NiFe2S3 (R-3c) was studied in DFT-r2SCAN, where its magnetic moment equals 0.00 μB per atom.
Within DFT-r2SCAN, GeN (R-3m) is found to have a volume of 13.5 Å³ per atom.
Within r²SCAN+rVV10, the (011) surface plane of monoclinic CdSrFr2At6 (P2_1/c, No. 14) is found to have a surface energy of 0.21 J/m².
Within DFT-r2SCAN, tetragonal BiLu2O2 (I4/mmm, No. 139) is found to have a shear modulus of 37.1 GPa, a Young's modulus of 96.6 GPa, a Poisson ratio of 0.30, a density of 10.3 g/cm³, a hydrostatic bulk modulus of 79.2 GPa and a universal anisotropy index of 1.3.
Within r²SCAN+rVV10, monoclinic Ga3TlCl8 (C2/m, No. 12) is found to have a volume of 29.1 Å³ per atom.
Within DFT-HSE06, electron carriers in tetragonal SmOCl (P4/nmm, No. 129) is found to have a Seebeck coefficient at 900 K (doping 1e+18 per cm³) of -562 μV/K, a Seebeck coefficient at 900 K (doping 1e+19 per cm³) of -365 μV/K, a Seebeck coefficient at 900 K (doping 1e+20 per cm³) of -188 μV/K and a Seebeck coefficient at 900 K (doping 1e+21 per cm³) of -133 μV/K.
Within DFT-r2SCAN, Sr3AuSn3 (C2/m) is found to have a states at the Fermi level per eV per atom of its element (Sr 4d) of 0.23, a states at the Fermi level per eV per atom of its element (Au 5d) of 0.084, a states at the Fermi level per eV per atom of its element (Sn 5s) of 0.015 and a states at the Fermi level per eV per atom of its element (Sn 5p) of 0.33.
Within r²SCAN+D3(BJ), triclinic C16H12N2O8PtS4 (P-1, No. 2) (at 8 GPa) is found to have a volume of 8.9 Å³ per atom. In the lab, C16H12N2O8PtS4 (P-1) at ambient pressure shows a volume of 11.49 Å³/atom (173 K, diffraction).
Electron carriers in ilmenite NaSbO3 was studied in r²SCAN + SOC, where its highest power factor over relaxation time (300 K) equals 2.7 ×10¹⁰ W/(m K² s), its highest power factor over relaxation time (600 K) equals 7.5 ×10¹⁰ W/(m K² s) and its highest power factor over relaxation time (900 K) equals 13 ×10¹⁰ W/(m K² s).
Within r²SCAN+rVV10, orthorhombic GaCa2PS5 (Pnma, No. 62) (no spin) is found to have a shear modulus of 17.5 GPa and a Young's modulus of 45.4 GPa.
Within r²SCAN with HSE06 band edges, Ni at the In position (Ni_In) in cubic In2CaO4 (Fd-3m, No. 227) is found to have a unpaired electrons (charge +1) of 0.00, a unpaired electrons (charge 0) of 1 and a unpaired electrons (charge -1) of 2.
monoclinic CuRb4F7 (C2/m, No. 12) was studied in DFT-r2SCAN, where its magnetic moment equals 0.00 μB per atom.
Within DFT-r2SCAN, the (010) surface plane of monoclinic ReW3Ta6 (P2_1/m, No. 11) is found to have a surface energy of 3.02 J/m².
triclinic V2Br5Cl (P1, No. 1) was studied in r²SCAN+U+rVV10, where its electron effective mass equals 12.00 electron masses.
orthorhombic Mo3Ti5 (Pmm2, No. 25) was studied in DFT-r2SCAN, where its states at the Fermi level equals 1.42 per eV per atom.
Within r²SCAN+rVV10, AgCdInSe3 (Cm) is found to have a field gradient Vzz (Ag) of 2.81 ×10²¹ V/m², a field gradient's asymmetry (Ag) of 0.01, a field gradient Vzz (Cd) of 2.99 ×10²¹ V/m², a field gradient's asymmetry (Cd) of 0.95, a field gradient Vzz (In) of -6.40 ×10²¹ V/m² and a field gradient's asymmetry (In) of 0.32.
Within r²SCAN + SOC, orthorhombic PdMnNaO4 (Imma, No. 74) is found to have a magnetic anisotropy constant of 1.39 MJ/m³ and a magnetic anisotropy energy of 0.72 meV per magnetic atom.
rhombohedral Cr3Ag2SbS8 (R-3m, No. 166) (at 600 K) was studied in DFT-r2SCAN, where its lattice thermal conductivity within one 100 nm grain (a) equals 1.7 W/(m K), its lattice thermal conductivity within one 100 nm grain (b) equals 1.7 W/(m K) and its lattice thermal conductivity within one 100 nm grain (c) equals 1.4 W/(m K).
Within DFT-r2SCAN, orthorhombic PtSrBa2 (Pnna, No. 52) is found to have an electrons per atom (filled shells, Ba 5p) of 6.0, a band centre from the Fermi level (filled shells, Ba 5p) of -14.41 eV, an electrons per atom (filled shells, Pt 5d) of 9.5 and a band centre from the Fermi level (filled shells, Pt 5d) of -3.10 eV.
C14H28N12O10 (P-1) was studied in r²SCAN+rVV10, where its electron effective mass equals 3.40 electron masses.
Within DFT-r2SCAN, orthorhombic SnBa3O4 (Pmn2_1, No. 31) is found to have a mean Bader charge (Ba) of 1.51 e, a mean Bader charge (Sn) of 1.18 e and a mean Bader charge (O) of -1.43 e.
Within DFT-r2SCAN, monoclinic Ta3BiO9 (P2_1/m, No. 11) is found to have a percent change of axes for 1 percent of volume (a) of 0.24, a percent change of axes for 1 percent of volume (b) of 0.33 and a percent change of axes for 1 percent of volume (c) of 0.43.
beta-CsSiH3 was studied in DFT-r2SCAN, where its lowest optical phonon at the zone centre (negative if imaginary) equals 39.76 cm⁻¹.
Within r²SCAN+rVV10, orthorhombic AsTe3 (Cmmm, No. 65) is found to have a states at the Fermi level of 0.53 per eV per atom.